Computed values

Crystal & Space group & System & Functional & Remark & Result & experiment \\
\hline
lanthanum heptatantalate & P$\bar{6}$c2, hexagonal & temperature: 300 K & r²SCAN & - & median group velocity v$_g$ of the heat carriers in the direction of maximum thermal conductivity 2.9 km/s & - \\
InWO$_2$ & C2/m, monoclinic & - & r²SCAN+U & - & dω_max/dP 8.7 cm-1/GPa; mode Grüneisen parameter γ(ω$_{max}$) 1.56; lowest mode Grüneisen constant from 50 cm-1 upwards 0.09; incompressibility 85 GPa & - \\
Cs2KAm2Si4O14 & Cmmm & - & r²SCAN & - & formation energy from the elements -2.82 eV/atom & - \\
LiSr$_2$BiO & P4/mmm, tetragonal & - & SevenNet-0+D3(BJ) (machine-learned potential) & - & wavenumber of the lowest-lying optical phonon at the Brillouin zone centre (negative if imaginary) -45.81 cm-1 & - \\
La3GaO6 & Cmc21 & at 300 K & r²SCAN & - & a-axis lattice thermal conductivity 3.0 W m⁻¹ K⁻¹; LTC along the b-axis 2.5 W m⁻¹ K⁻¹; c-axis phonon thermal conductivity k$_{ph}$ 4.2 W m⁻¹ K⁻¹ & - \\
Cu$_2$Nb$_4$O$_{11}$ & P2$_1$, monoclinic & - & r²SCAN+U & - & theoretical minimum direct energy gap 1.73 eV & - \\
IrCuAl$_2$ & P$\bar{6}$m2, hexagonal & lattice fixed to that of NiCuAl$_2$ & MACE-MPA-0 (machine-learned potential) & without LO-TO splitting & top zone-centre optical mode 372 cm-1 & - \\
ordered ScIn$_{0.5}$Ga$_{0.5}$O$_3$ & P$\bar{3}$m1, trigonal & under uniaxial strain of -2% in the [0001] direction & r²SCAN & - & wavenumber of the lowest-lying optical phonon at the Brillouin zone centre (negative if imaginary) 76.33 cm-1 & - \\
ScMgIn & P3m1 & - & r²SCAN & - & formation energy from the elements -0.34 eV/atom & - \\
LuSI & Pmmn, orthorhombic & - & r²SCAN+rVV10 & - & V$_{zz}$(Lu) 2.72 ×10²¹ V/m²; asymmetry parameter of the electric field gradient at Lu 0.34; abs(C$_Q$) for Lu 229 MHz; highest nuclear quadrupole resonance frequency of lutetium 48.6 MHz; V$_{zz}$(S) -0.65 ×10²¹ V/m²; asymmetry parameter of the electric field gradient at S 0.73 & - \\
LiNbO3-type zinc metagermanate & - & under uniaxial strain of -1% in the [11$\bar{2}$0] direction & r²SCAN & - & strain averaged over the two transverse directions 0.306 % & - \\
CsAgHfTe$_3$ & P2$_1$/m, monoclinic & Co-for-Hf substitution (CoHf) & r²SCAN+rVV10 with HSE06 band edges & further charges may be stable & unpaired-electron count n$_{unp}$ at a net charge of 0 1; unpaired-electron count n$_{unp}$ at a net charge of -2 3 & - \\
gamma-indium monoselenide & - & freestanding sheet, number of layers: 1 & rVV10 & - & effective mass of electrons 0.17 m₀ & - \\
cesium molybdenyl iodate & Pna2$_1$, orthorhombic & - & r²SCAN & - & valence-band separation E$_{v1}$ − E$_{v2}$ 0.00 eV & - \\
spinel zinc cobaltite & - & - & revPBE & - & theoretical minimum direct energy gap 0.76 eV & ZnCo2O4 (Fd-3m): band gap 1.3 eV (film, x-ray photoemission and absorption with optical spectroscopy) \\
SrPdCu & P-6m2 & - & r²SCAN & - & ħω_p (intraband, unscreened) 4.96 eV; lowest principal unscreened plasma frequency 3.63 eV; position of the lowest plasmon resonance 7.15 eV; onset of interband transitions 0.57 eV; solar absorptance of an opaque sample 49 %; luminous transmittance of a 10 nm thick film 34 % & - \\
SnSO4 & Pnma & (001) surface, ending in 2 O over Sn and S & r²SCAN+rVV10 & - & surface energy per unit area 0.36 J m⁻² & - \\
Mg$_8$Mn & I4/mmm, tetragonal & - & r²SCAN & - & volume-normalized absorption cross section of a small nanosphere in water (400–700 nm) 7.6 μm²/μm³; volume-normalized absorption cross section of a small nanosphere in water (700–1350 nm) 1.8 μm²/μm³ & - \\
ZrGa$_6$ & Fm$\bar{3}$m, cubic & - & PBEsol & - & V/N 18.3 Å³ per atom & - \\
Ti$_9$O$_2$N$_4$ & P$\bar{3}$c1, trigonal & (0001) surface plane, terminated by a half-occupied layer of O over N and, on the other side, terminated by a half-occupied layer of O over 3 Ti & r²SCAN & - & average surface energy 2.66 J m⁻²; isotropic part of the mean tensile surface stress 0.3 N/m & - \\
Pt9In2Bi & P4/mmm & - & r²SCAN & - & hyperbolic bandwidth 0.00 eV; average imaginary part of the interband relative permittivity (800–2500 nm) 36 & - \\
YBO$_2$Se & Cmc2$_1$, orthorhombic & vacant Y site (VY) & r²SCAN with HSE06 band edges & - & unpaired-electron count n$_{unp}$ at a net charge of +1 0.00; unpaired-electron count n$_{unp}$ at a net charge of -2 1; unpaired-electron count n$_{unp}$ at a net charge of -3 0.00 & - \\
corundum-type Mg$_4$Ta$_2$O$_9$ & - & O(1s) photoemission peak, reference: IrO2, in space group 136 & r²SCAN & - & E$_B$ measured from E$_{VBM}$ 527.94 eV; chemical shift of the core level -2.06 eV; initial-state core-level shift -4.03 eV; relaxation contribution to the binding energy shift 1.96 eV & - \\
NiCo2S4 & Fd-3m & - & r²SCAN & - & formation energy from the elements -0.54 eV/atom & - \\